DFT results

We ran HSE06 on LiSr₂CuH₆ (space group #225) and found that its theoretical bandgap is 1.3 eV. We ran LDA on MgZnSe2 (space group R-3m) and found that its theoretical bandgap is 0.2 eV. When YOBr (space group P4/nmm) is calculated with r²SCAN, the electron effective mass m* is 0.69 m0. When Sr₆Si₂NH (space group #87) is calculated with r²SCAN, the maximum eigenvalue of the hole effective-mass tensor is 0.59 m0, the splitting between the top two valence bands at the VBM is 0.00 eV, the minimum energy separation to the next conduction band for states near the CBM is 0.00 eV, the smallest separation ΔE_min to the next band for near-edge hole states is 0.00 eV and the averaged effective mass of the heavier carrier type (electron or hole) is 0.34 m0. We ran PBEsol on antiperovskite Ca₃NSb (uniaxially strained by -0.8% along [001]) and found that its V/N is 22 A^3/atom. Measurements on unstrained Ca3NSb (Pm-3m) find a volume of 22.87 Å³/atom (diffraction). We ran optB86b-vdW on PbO (space group Pmmn) and found that its formation enthalpy is -1.2 eV per atom. Experiment gives PbO (litharge, P4/nmm) a formation enthalpy of -217.3 kJ/mol (298 K). We ran r²SCAN on Sr₃Yb₂F₁₀ (space group #139) and found that its ρ is 5.76 g/cm^3, its ΔE vs. competing phases is 7 meV/atom and its E_coh per atom is 5.36 eV per atom. When D022 titanium trialuminide (space group #139) (uniaxially strained by +1% along [110]) is calculated with PBEsol, the avg. transverse strain εT is -0.106 %. We ran PBE+D3(BJ) on NaCl-type strontium sulfide (biaxial ε∥ = +1.5%, (001) plane) (remark: doubtful) and found that its electron effective mass m* is 0.43 m0. We ran r²SCAN on MoP₃ (space group #11) (NSP calculation) and found that its ρ is 4.75 g/cm^3, its E_coh per atom is 4.26 eV per atom and its electronic DOS g(EF) is 0.34 per eV per atom. We ran HSE06 on GaSbO₄ (gallium antimonate) (space group #113) and found that its theoretical bandgap is 2.6 eV. We ran r²SCAN+U on γ-Fe2SiO4 (space group Fd-3m) and found that its ρ is 4.82 g/cm^3. Measurements on Fe2SiO4 (Fd-3m) find a density of 4.85 g/cm³ (spinel). We ran PET-OMat-S+D3(BJ) (machine-learned potential) on a two-dimensional structure of Sn₃MgO₄ (space group #38) (1L) and found that its cleavage energy Ecl is 0.4 J/m2. We ran r²SCAN+rVV10 on Li₂PbF₆ (lithium hexafluoroplumbate) (space group #148) and found that its formation enthalpy is -2.6 eV per atom. When Zr2MoC (space group P63/mmc) is calculated with r²SCAN, the lowest zone-center optical phonon frequency (negative if imaginary) is -73.01 cm⁻¹. We ran PBE on Mn₂Co₄SnSb (space group #123) and found that its formation enthalpy is -0.1 eV per atom. We ran r²SCAN on K₂Au₃ (space group #166) and found that its ρ is 8.20 g/cm^3, its ΔE vs. competing phases is 53 meV/atom, its E_coh per atom is 2.71 eV per atom and its electronic DOS g(EF) is 0.24 per eV per atom. We ran r²SCAN on TaMo (space group #65) and found that its ρ is 13.77 g/cm^3, its ΔE vs. competing phases is -11 meV/atom, its E_coh per atom is 6.90 eV per atom and its electronic DOS g(EF) is 0.70 per eV per atom. When ScInAlN₃ (space group #156) (uniaxially strained by +1% along [0001]) is calculated with PBEsol, the G_Hill is 124.1 GPa, the aggregate Young's modulus Y (VRH) is 310.4 GPa, the second-order elastic constant C11 is 402.4 GPa, the second-order elastic constant C12 is 132.2 GPa and the second-order elastic constant C13 is 89.78 GPa. We ran PBE+D3(BJ) on a two-dimensional structure of HfPt₃Se₈ (space group #10) (1L) and found that its cleavage energy Ecl is 0.5 J/m2. When TiSi₂C₃ (space group #119) (biaxial ε∥ = +3%, (001) plane) is calculated with PBEsol, the electron effective mass m* is 0.30 m0. When BaSc₂F₈ (space group #225) is calculated with LDA, the centre of gravity of the occupied Ba p-orbital PDOS is -7.10 eV. We ran PBE on B₂NP (space group #115) (uniaxially strained by +3% along [001]) and found that its V/N is 9 A^3/atom. When Fe₂Ir (space group #141) is calculated with r²SCAN, the ρ is 12.90 g/cm^3, the ΔE vs. competing phases is 107 meV/atom, the E_coh per atom is 5.55 eV per atom and the electronic DOS g(EF) is 0.70 per eV per atom. We ran HSE06 on SrCaBr2F2 (space group Pmma) and found that its theoretical bandgap is 6.2 eV. We ran HSE06 on BiTeBr (bismuth tellurobromide) (space group #62) and found that its theoretical bandgap is 1.8 eV. In the lab, BiTeBr (P3m1) shows an optical gap of 0.55 eV (E parallel to c). We ran r²SCAN on KPt₄Ge₂ (space group #65) (NSP calculation) and found that its ρ is 11.47 g/cm^3, its E_coh per atom is 4.85 eV per atom and its electronic DOS g(EF) is 0.39 per eV per atom. We ran r²SCAN on HgTaS₂ (space group #194) and found that its lowest of the three principal plasma energies is 1.41 eV, its solar absorptance αs (flat surface) is 63 % and its light transmittance τv of a layer of thickness 200 nm under daylight illumination is 1 %. We ran MACE-MPA-0 (machine-learned potential) on Li₂PdIn (space group #216) (with the lattice vectors of Li₂PdAl) and found that its lowest zone-center optical phonon frequency (negative if imaginary) is 187.2 cm⁻¹. When ordered Ga₀.₅Al₀.₅As (space group #156) (pressurized to 2 GPa) is calculated with PBEsol, the relative volume variation is -2.593 %. When CsBiSnSe₃ (space group #156) is calculated with r²SCAN+rVV10, the formation enthalpy is -0.8 eV per atom. When AgInGeSe₄ (space group #82) is calculated with r²SCAN, the electronic contribution to the dielectric constant is 6.95, the lowest optical phonon frequency at Γ is 42 cm⁻¹ and the top of the phonon spectrum at Γ with the LO–TO correction applied is 288 cm⁻¹.